Simulation summary

MgZnO2 in R-3m, +1.6% uniaxial strain along [1-100], other dimensions held by PET-OMAD-S (machine-learned potential) => lowest zone-center optical phonon frequency (negative if imaginary) 155.9 cm⁻¹
BeCrO4 in I-4 by r2SCAN => shear modulus G 16.3 GPa, Young's modulus 33.6 GPa
rock-salt ScAs in Fm-3m, +2.4% biaxial strain in the (001) plane, other dimensions held by PBEsol => lowest zone-center optical phonon frequency (negative if imaginary) 214.1 cm⁻¹, phonon contribution to the basal-plane electrical resistivity at 300 K 18.41 uOhm cm, phonon-limited resistivity along the c axis at 300 K 15.79 uOhm cm, electron-phonon coupling strength λ 0.126, conduction-electron mean free path at 300 K 24.65 nm; vs expt.: unstrained ScAs (Fm-3m): resistivity = 219 μΩ cm (powder, 300 K, four-lead)
Ba3Tb3B5O15 in P63mc by a learned potential, quasi-harmonic to first order, on a structure that the potential relaxed and DFT didn't => MLIP-predicted CLTE at T = 300 K, averaged over the three axes 9.8 ppm/K, mean linear thermal expansion coefficient from 300 to 1000 K predicted by a machine-learning potential 10.9 ppm/K, Grüneisen parameter γ at 300 K (MLIP) 1.50, thermal pressure coefficient at 300 K from a machine-learning potential 3.31 MPa/K, a-axis CTE at 300 K (MLIP) 6.0 ppm/K, α<sub>b</sub> (300 K, MLIP) 6.0 ppm/K
hexagonal MgCu<sub>2</sub>Si in P6<sub>3</sub>/mmc, hexagonal by r2SCAN => crystal density 5.26 g/cm³, E<sub>hull</sub> (compound itself excluded from the hull) 67 meV atom⁻¹, atomization energy per atom 3.67 eV atom⁻¹, electronic DOS g(E<sub>F</sub>) 0.36 per eV per atom
monoclinic CuCo<sub>6</sub>O<sub>7</sub> in C2/m, monoclinic by r²SCAN+U => crystal density 6.48 g/cm³
tetragonal SrAg<sub>2</sub>I<sub>4</sub> in I422, tetragonal by r²SCAN+rVV10 => net magnetic moment μ 0.00 μB per atom
type-a KCuF<sub>3</sub> by r²SCAN+rVV10 => average volume per atom 13.0 A^3/atom; vs expt.: volume = 13.48 Å³/atom (diffraction)
trigonal Ti<sub>3</sub>Te<sub>4</sub> in P-3m1, trigonal by r²SCAN+D4 => net magnetic moment μ 0.00 μB per atom
monoclinic CaMg<sub>2</sub>C<sub>3</sub>N<sub>6</sub> in C2/m, monoclinic by PET-OMAD-S (machine-learned potential) => average volume per atom 11.9 A^3/atom
Pm2GeBr2 in R-3m by optB86b-vdW, an upper bound => polar well depth 0.0 meV atom⁻¹, polarization switching barrier 0.0 meV atom⁻¹
HgTe in P3221, +2.25% biaxial strain in the (0001) plane by PBE+D3 => strain energy per atom 5.154 meV atom⁻¹, mean in-plane stress σ<sub>∥</sub> (positive = tensile) 1.137 GPa
monoclinic LiGe<sub>2</sub>As<sub>3</sub> in Cc, monoclinic by HSE06 => net magnetic moment μ 0.00 μB per atom
rhombohedral TeO<sub>3</sub> in R-3c, rhombohedral by PBE => crystal density 5.98 g/cm³, atomization energy per atom 3.70 eV atom⁻¹; vs expt.: density = 5.08 g/cm³ (288 to 298 K)
HfO2 in Pca21 by AM05 => hole conductivity effective mass (directional harmonic mean) 1.917 m_0
rhombohedral NaN<sub>3</sub> in R-3m, rhombohedral, uniaxial strain ∥ [0001]: +2% by HSE06@PBE => calculated smallest direct gap 5.659 eV